crystal & symmetry & case & theory & remark & result & experiment \\
\hline
scheelite lutetium orthoniobate & - & - & r²SCAN & - & number of electrons in occupied 2p states per O atom 4.9; centroid of the occupied O 2p PDOS (E_VBM = 0) -2.26 eV & - \\
Ni2CuB & C2/m, no. 12 & - & r²SCAN & - & 450 nm reflectance 50 %; 550 nm reflectance 60 %; 633 nm reflectance 65 %; 650 nm reflectance 66 % & - \\
Cs2KAg3As2 & R-3m, no. 166 & - & r²SCAN+rVV10 & - & nearest-neighbour bond length d(Ag–As) 2.54 Å; nearest-neighbour bond length d(Cs–As) 3.51 Å; nearest-neighbour bond length d(Cs–K) 4.00 Å & - \\
SrCa2Ga2 & C2/m, no. 12 & - & r²SCAN & - & total magnetic moment per atom 0.05 μ_B/atom & - \\
ZrNi6Ge6 & P6/mmm, no. 191 & - & MACE-MPA-0 (machine-learned potential) & without LO-TO splitting & ω_max(Γ) 321 cm^-1 & - \\
(010) Ca2InN surface & Cmcm, no. 63 & outermost layer half a plane of In, subsurface In and, on the other side, outermost layer half a plane of In, subsurface Ca & r²SCAN & - & avg. surface energy γs 1.03 J/m2; mean surface stress (fxx + fyy)/2 (tension positive) 0.2 N/m & - \\
Ag2InGaSe4 & I-4 & - & HSE06+D3 & - & calculated E_gap 1.26 eV & AgGa0.5In0.5Se2 (alloy, I-42d): band gap 1.4 eV (optical transmission edge) \\
Ba4Ru3O10 & Cmce, no. 64 & - & r²SCAN & - & ratio of bulk to shear moduli (K/G) 2.23; speed of longitudinal sound waves 5.09 km/s; shear sound velocity 2.70 km/s; average sound velocity 3.01 km/s; Debye characteristic temperature 365 K; minimum lattice contribution to the thermal conductivity 0.97 W m-1 K-1 & Debye temperature 317 K (polycrystal, calorimetric, heat capacity) \\
PrRh2Ge2 & I4/mmm, no. 139 & - & r²SCAN & - & lattice vibrational free energy at 50 K 30 meV/atom; lattice vibrational free energy at 100 K 26 meV/atom; lattice vibrational free energy at 200 K 7 meV/atom; lattice vibrational free energy at 298 K -24 meV/atom; lattice vibrational free energy at 600 K -159 meV/atom; lattice vibrational free energy at 1000 K -399 meV/atom & - \\
Ca2InGaS5 & Cmc21, no. 36 & - & r²SCAN & signs depend on the cell's orientation & nonlinear optical coefficient d31 -7.58 pm/V; nonlinear optical coefficient d33 -3.14 pm/V; nonlinear optical coefficient d32 1.68 pm/V & - \\
(011) Mn5Co6Ge surface & Immm, no. 71 & - & r²SCAN & - & work function 4.35 eV & - \\
Tl2VSCl5 & I4mm, no. 107 & - & GGA-PBEsol & - & ΔEf -0.99 eV/atom & - \\
BaYAu2Sb2 & P-3m1, no. 164 & - & r²SCAN+rVV10 & - & Drude plasma energy ħΩ_p 2.40 eV; vF,rms 3.53 ×10⁵ m/s; λ × ρ0 32.9 ×10⁻¹⁶ Ω m²; minimum plasma frequency 0.90 eV; maximum plasma frequency 2.87 eV; best-axis ρλ 23.5 ×10⁻¹⁶ Ω m² & - \\
Ba3SrGe2 & Ibam, no. 72 & CB electrons & r²SCAN + spin-orbit coupling & The undoped crystal's own electrons and holes change the coefficient by 10 μV/K or more up to 10¹⁸ per cm³ at 300 K, up to 10¹⁹ at 600 K and up to 10²⁰ at 900 K, and the second set's often at heavier doping and lower temperature too. Those values hang on the gap, and on giving electrons and holes the same relaxation time. r2SCAN usually makes a gap too narrow. HSE06 gives these bands a gap of 0.24 eV & maximum S²σ/τ at 300 K 2.9 ×10¹⁰ W/(m K² s); maximum S²σ/τ at 600 K 12 ×10¹⁰ W/(m K² s); maximum S²σ/τ at 900 K 22 ×10¹⁰ W/(m K² s) & - \\
Co2PdSe6 & C2/m, no. 12 & - & r²SCAN+rVV10 & - & ΔEf -0.28 eV/atom & - \\
Cs2CeAcSe4 & P2/m, no. 10 & - & r²SCAN+rVV10 & - & E above hull 6 meV/atom; cohesive energy 4.63 eV/atom; density 5.38 g/cm³; ΔEf with SOC -2.056 eV/atom & - \\
Ca2ZnAsP & Cmc21, no. 36 & neutral calcium vacancy, 4a site (0, 0.03, 0), Ca-rich conditions & r²SCAN & - & formation energy before relaxation 4.61 eV; change in total magnetic moment 0.0 μB & - \\
Ti3O5(SeO3) & P1, no. 1 & - & r²SCAN & - & bulk modulus K 84 GPa & - \\
Pt3Si2 & R-3m, no. 166 & - & HSE & - & mean atomic volume 16.1 Å^3/atom & - \\
Y8AuGe3Te4 & R-3m & - & r²SCAN+rVV10 & - & λ at the reflectance dip 490 nm; reflectivity at the dip wavelength 32 % & - \\
TiSnS3 & Pnma, no. 62 & p-type carriers & HSE06 + spin-orbit coupling & - & Seebeck coefficient at 600 K and a carrier concentration of 1e+18 cm⁻³ 559 uV/K; Seebeck coefficient at 600 K and a carrier concentration of 1e+19 cm⁻³ 364 uV/K; Seebeck coefficient at 600 K and a carrier concentration of 1e+20 cm⁻³ 178 uV/K; Seebeck coefficient at 600 K and a carrier concentration of 1e+21 cm⁻³ 41 uV/K & - \\
Fe9CoPt2 & P4/mmm, no. 123 & zinc at the iron position (site 1 of 4), on 1 of 18 sublattice sites & PET-OMat-S (machine-learned potential) & - & energy of substitution -0.17 eV & - \\
potassium azide (KN3) & P4/mmm, no. 123 & - & GGA-PBEsol & - & mean atomic volume 17.0 Å^3/atom & KN3 (I4/mcm): volume 16.62 Å³/atom (diffraction) \\
Y3Ir8B6 & Fmmm, no. 69 & - & r²SCAN & - & average atomic basin volume of yttrium from Bader analysis 14.0 Å3; average atomic basin volume of iridium from Bader analysis 18.0 Å3; average atomic basin volume of boron from Bader analysis 7.4 Å3 & - \\